hexagonal BiTeCl (space group P63mc) / r2SCAN+rVV10 / computed band gap Eg: 1.51 eV [observed: band gap 0.7 eV (polar hexagonal layered, optical spectroscopy)]
rhombohedral RbNdO2 (space group R-3m), electrons as charge carriers / DFT-HSE06 / Seebeck coefficient α for a doping density of 1e+18/cm³ at room temperature: -531 μV/K / Seebeck coefficient α for a doping density of 1e+19/cm³ at room temperature: -334 μV/K / Seebeck coefficient α for a doping density of 1e+20/cm³ at room temperature: -152 μV/K / Seebeck coefficient α for a doping density of 1e+21/cm³ at room temperature: -41 μV/K
X2 phase Y2SiO5, Zr_{Y} defect, 8f site at (0.14, 0.12, 0.84), most favorable growth conditions for the defect / r2SCAN with HSE06 band edges / formation energy (charge +1, Fermi level at VBM): -4.01 eV / formation energy (charge 0, Fermi level at VBM): 1.40 eV / formation energy (charge -1, Fermi level at VBM): 7.49 eV
hafnon (HfSiO4), (V_{O}–H_{i}) defect complex / DFT-HSE06 (remark: the atom fills the vacancy) / E(3+/1+) - E_VBM: 2.22 eV / E_CBM - E(3+/1+): 5.02 eV / E(1+/1-) - E_VBM: 5.56 eV / E_CBM - E(1+/1-): 1.69 eV
triclinic V4O7 (space group P-1), based on the r²SCAN + U crystal structure / PBE0 / computed band gap Eg: 2.33 eV [observed: band gap 0.15 eV]
hexagonal HfZrCTe (space group P-6m2) / DFT-r2SCAN / DOS at EF: 0.19 per eV per atom
Rb2Cd2Be3F12 (space group P213) / r2SCAN shifted to the HSE06 gap / long-wavelength index of refraction: 1.41 / electronic dielectric constant: 1.98 / refractive index at 589 nm: 1.41 / νd: 100 / photon energy at which the direct absorption coefficient reaches 1 μm⁻¹: 8.16 eV / computed onset–gap separation (E_onset − E_gap): 0.59 eV
monoclinic Ca4PdIn (space group C2/c), (0 1 0) surface, 13.8 Å thick film / r2SCAN+rVV10 / density of states within about 0.2 eV of the Fermi energy: 0.638 states/eV per atom
CaCuP2O7 (space group P21/c), at 300 K / DFT-r2SCAN / κL: 2.7 W m-1 K-1 / lattice contribution to thermal conductivity in the isotopically pure limit: 2.7 W m-1 K-1 / lattice thermal conductivity at a grain size of 100 nm: 2.2 W m-1 K-1 / lattice thermal diffusivity (D_lat): 1.1 mm²/s / isochoric heat capacity per unit volume: 2.33 MJ/(m³ K) / mode-heat-capacity-weighted average anharmonic linewidth as a percentage of frequency: 2.0
hexagonal HoAgPb (space group P63mc), holes / r2SCAN + spin-orbit coupling (remark: The undoped crystal's own electrons and holes change the coefficient by 10 μV/K or more up to 10²⁰ per cm³ at 300 K, up to 10²¹ at 600 K and up to 10²¹ at 900 K, and the second set's often at heavier doping and lower temperature too. Those values, of which some even have their sign reversed, hang on the overlap, and on giving electrons and holes the same relaxation time. r2SCAN can close a real gap) / maximum power factor divided by relaxation time at room temperature: 0.54 ×10¹⁰ W/(m K² s) / maximum power factor divided by relaxation time at 600 K: 1.4 ×10¹⁰ W/(m K² s) / maximum power factor divided by relaxation time at 900 K: 2.2 ×10¹⁰ W/(m K² s)
hexagonal AgVS2 (space group P63/mmc) / DFT-r2SCAN / DOS at EF: 0.036 per eV per atom
monoclinic BaIrO3 (space group C2/m) / DFT-r2SCAN (remark: has imaginary modes) / minimum phonon frequency (negative if imaginary): -48 cm-1
tetragonal CoRh2Ir (space group I-4m2) / DFT-r2SCAN / m(Co): 2.17 μB / m(Ir): 0.32 μB
InGaSb2(100) [P-4m2] [zincblende (110)]/barium titanate (11-20) [R3m] interface / r2SCAN+rVV10 with HSE06 band edges / valence-band edge of InGaSb2 above that of BaTiO3: 3.05 eV / conduction-band edge of InGaSb2 above that of BaTiO3: -0.505 eV
orthorhombic ordered Cd0.5Zn0.5S (space group Pmc21) / DFT-r2SCAN / a-axis CTE at room temperature: 7.4 ppm/K / linear thermal expansion coefficient αb at room temperature: 6.6 ppm/K / c-axis CTE at room temperature: 5.0 ppm/K
Ba2CaGa2P4 (space group C2/m), holes / HSE06 + spin-orbit coupling / maximum power factor divided by relaxation time at room temperature: 23 ×10¹⁰ W/(m K² s) / maximum power factor divided by relaxation time at 600 K: 41 ×10¹⁰ W/(m K² s) / maximum power factor divided by relaxation time at 900 K: 54 ×10¹⁰ W/(m K² s)